LiRuPdGe [Pnma] / DFT (r2SCAN) / formation energy ΔEcp relative to the most competing phases: -1 meV/atom / density of states at the Fermi energy: 0.34 per eV per atom
cubic SiAs2 / DFT (r2SCAN) / V/N: 18.5 Å³/atom [observed: volume = 18.21 Å³/atom (diffraction)]
CoMn2Cr2O8 [Imm2, No. 44] / DFT (r2SCAN) / largest atom-resolved magnetic moment: 2.58 Bohr magnetons / saturation magnetisation μ_0M_s: 0.76 T / ferromagnetic stabilization energy relative to the lowest competing magnetic order: -49 meV per magnetic atom
Ba2TiSnO6 [P4/mmm, No. 123], (100)-plane biaxial strain: -1.6% / DFT (PBE) / unit-cell parameter c: 8.066 Å / calculated density: 6.548 g cm⁻³ / average nearest-neighbor distance: 2.170 Å / shortest Ba–neighbor distance in the first coordination shell: 2.817 Å / maximum distance from Ba to its first-shell neighbors: 2.942 Å / strain perpendicular to the (100) plane: 1.159 %
GaAl2P3 [I-4m2] / DFT (PBEsol) / lattice parameter a: 3.863 Å / unit-cell parameter c: 16.37 Å / calculated density: 2.945 g cm⁻³ / average nearest-neighbor distance: 2.364 Å
La3Th [Pm-3m, No. 221] / DFT (PBEsol) / logarithmic average phonon frequency ω_log: 7.1 meV / London magnetic penetration depth of the defect-free crystal: 65 nm / clean-limit coherence length: 10 nm / superconducting gap anisotropy on the Fermi surface: 10 % / twice the first moment of the Eliashberg function α²F(ω): 129 meV²
In2GaN3 [P-3m1, No. 164] / DFT (PBEsol) / C33: 390.5 GPa / C44: 103.2 GPa / VRH Poisson's ratio: 0.284 / vL (polycrystal): 6.256 km/s / shear sound speed (polycrystalline): 3.434 km/s / θD from elastic constants: 505.6 K
Heusler ZrCu2Al / SevenNet-l3i5 (machine-learned potential) / V/N: 15.2 Å³/atom
beta-tin Si [I41/amd] / DFT (PBEsol) / V/N: 15.0 Å³/atom [observed: Si (Fd-3m): volume = 20.02 Å³/atom (298 K, diffraction)]
CdNi4Mn7F24 [P312, No. 149] / hybrid DFT (HSE06) / calculated minimum direct band gap: 4.25 eV / calculated density: 4.38 g cm⁻³
BaLa2CdO5 [I4/mcm, No. 140] / DFT (r2SCAN) / formation energy per atom: -2.91 eV atom⁻¹
B2 RuAl, (001)-plane biaxial strain: +0.8% / optB88-vdW / resistivity–mean free path product in the basal plane: 5.725 10⁻¹⁶ Ω m² / ρ0λ along c: 5.476 10⁻¹⁶ Ω m² / mean biaxial stress (tension positive): 2.453 GPa
B2 AlNi, Ge dopant on an Al site (GeAl), 1/16 substitution / DFT (PBEsol) / substitution energy: 0.86 eV
rock-salt ScSb [Fm-3m], at 3 GPa / PET-OMAD-S (machine-learned potential) / V/N: 23.5 Å³/atom [observed: ScSb (Fm-3m) at ambient pressure: volume = 25.05 Å³/atom (diffraction)]
Na2S [P-62m, No. 189] / DFT (r2SCAN) / frequency shift per unit pressure of the highest Gamma-point phonon: 8.94 cm⁻¹ per GPa / Gruneisen parameter of the highest-frequency Gamma-point phonon: 1.17 / pressure slope dν/dP of the highest-wavenumber Raman band: 8.94 cm⁻¹ per GPa / lowest Grüneisen coefficient of Brillouin-zone-centre vibrations with frequencies exceeding 50 cm⁻¹: 0.77 / bulk modulus under hydrostatic pressure: 33 GPa / maximum phonon frequency ω_max at the Gamma point (no NAC): 256 cm⁻¹
K2AgP [Cmcm, No. 63] / r2SCAN+rVV10 / formation energy per atom: -0.44 eV atom⁻¹